Calculated properties

Compound & Space group & System & Theory & Remark & Result & measured \\
\hline
Sr3Cu4Ga2 & C2/m & - & r2SCAN & - & unscreened plasma energy of free electrons 3.44 eV; least unscreened plasma energy over polarisations 1.82 eV; lowest plasmon 3.18 eV; width of clear window above plasmon 0.00 eV; plasmonic quality −ε1/ε2 at 633 nm 0.67; sunlight absorbed by an opaque piece 37 % & - \\
Zr$_{4}$MoPd & P4/mmm & - & HSE06 & - & theoretical band gap 0.0 eV & - \\
(103)-oriented alpha-tungsten disilicide surface & - & - & r2SCAN & - & work function 4.5 eV & WSi2 (I4/mmm): work function = 4.7 eV (300 K) \\
MgV$_{3}$O$_{9}$ & C2/c & - & r2SCAN & has imaginary modes; may be too low, without LO-TO splitting & highest phonon frequency 994 cm-1 & - \\
Sc$_{3}$IrAg$_{2}$ & Cmmm & - & r2SCAN & - & reflectance (450 nm) 31 %; reflectance (550 nm) 41 %; reflectance (633 nm) 51 %; reflectance (650 nm) 52 % & - \\
RbBS$_{3}$ & P2$_{1}$/c & bromine substituting for sulfur (Br$_\text{S}$), site 4e at 0.06 0.7 0.87 & HSE06 & - & transition level above valence band (+1/-1) 1.55 eV; transition level below conduction band (+1/-1) 1.92 eV & - \\
CaPdBi2O6 & R3 & - & SevenNet-l3i5 (machine-learned potential) & - & lowest optical phonon at the zone centre (negative if imaginary) 82.64 cm⁻¹ & - \\
Cd$_{6}$S$_{2}$SeTe$_{3}$ & P3m1 & -2.4% biaxial strain in the (10-10) plane & SOGGA11 & - & volume 33 Å³/atom & - \\
Ta$_{2}$Rh$_{3}$Pt$_{4}$ & C2/m & - & r2SCAN & - & elastic constant (C11) 420 GPa; elastic constant (C12) 231 GPa; elastic constant (C13) 191 GPa; elastic constant (C22) 383 GPa; elastic constant (C23) 222 GPa; elastic constant (C33) 433 GPa & - \\
MgIn2S4 & I-4 & - & PBEsol & - & electron effective mass 0.22 m_e & - \\
K$_{4}$U$_{3}$PuO$_{12}$ & Im$\bar{3}$m & - & r2SCAN+U shifted to the HSE06 gap & - & direct absorption at 589 nm 0.00 per μm; efficiency of an ideal solar cell 0.5 μm thick by direct absorption 0.6 % & - \\
Rb$_{2}$PuCl$_{5}$ & Pnma & - & r2SCAN+rVV10 & - & elastic constant (C44) 19.1 GPa; elastic constant (C55) 8.4 GPa; elastic constant (C66) 14.8 GPa & - \\
KHgTlTe & F-43m & - & HSE06 & - & theoretical widest gap near the Fermi level 1.783 eV; theoretical gap between filled and empty levels 1.783 eV & - \\
Y$_{2}$Te$_{4}$O$_{11}$ & C2/c & - & r2SCAN & - & electronic permittivity 4.38; ionic permittivity 17.7; refractive index 2.09; birefringence 0.284; reflectance below the gap 0.125; electronic polarisability 31.3 Å³ per formula unit & - \\
La3MnAl3Sn2 & P-62m & - & r2SCAN & - & elastic constant (C11) 94.7 GPa; elastic constant (C12) 37.9 GPa; elastic constant (C13) 48.0 GPa; elastic constant (C33) 128 GPa; elastic constant (C44) 66.5 GPa & - \\
RbNaTeBr$_{6}$ & P312 & - & r2SCAN shifted to the HSE06 gap + spin-orbit coupling & - & onset of direct absorption at 1 per μm 2.93 eV; theoretical onset above band gap 0.02 eV; onset of direct absorption at 10 per μm 3.02 eV; direct absorption at 589 nm 0.00 per μm; efficiency of an ideal solar cell 0.5 μm thick by direct absorption 5.4 % & - \\
Mn(PO$_{4}$)(OH) & P$\bar{1}$ & - & r2SCAN+U & - & energy above hull 9 meV/atom; density 3.47 g/cm³ & - \\
Ba$_{6}$Au$_{5}$Ge & Cmmm & - & r2SCAN & - & field gradient Vzz (Ge) -3.21 ×10²¹ V/m²; field gradient's asymmetry (Ge) 0.43; quadrupole coupling size (Ge) 15.2 MHz; highest NQR line (Ge) 2.50 MHz & - \\
MgZn3S4 & R3m & - & PBEsol & - & electron effective mass 0.18 m_e & - \\
Nb$_{5}$Ga$_{4}$ & P6$_{3}$/mcm & - & r2SCAN & - & permittivity at 633 nm (ε1) -0.57; permittivity at 633 nm (ε2) 22 & - \\
CaPd$_{6}$Si$_{4}$ & P$\bar{6}$m2 & - & r2SCAN & - & states at the Fermi level 0.28 per eV per atom & - \\
Tl2TiI4Cl2 & C2/m & - & r2SCAN+rVV10 & - & electron effective mass 1.50 m_e & - \\
rock-salt LaN & Fm-3m & - & B3LYP & - & volume 19 Å³/atom & volume = 18.62 Å³/atom (diffraction) \\
GaTaO$_{4}$ (gallium tantalate) & I4$_{1}$md & - & r2SCAN & - & elastic constant (C11) 456 GPa; elastic constant (C12) 51.1 GPa; elastic constant (C13) 166 GPa; elastic constant (C33) 441 GPa; elastic constant (C44) 109 GPa; elastic constant (C66) 54.1 GPa & - \\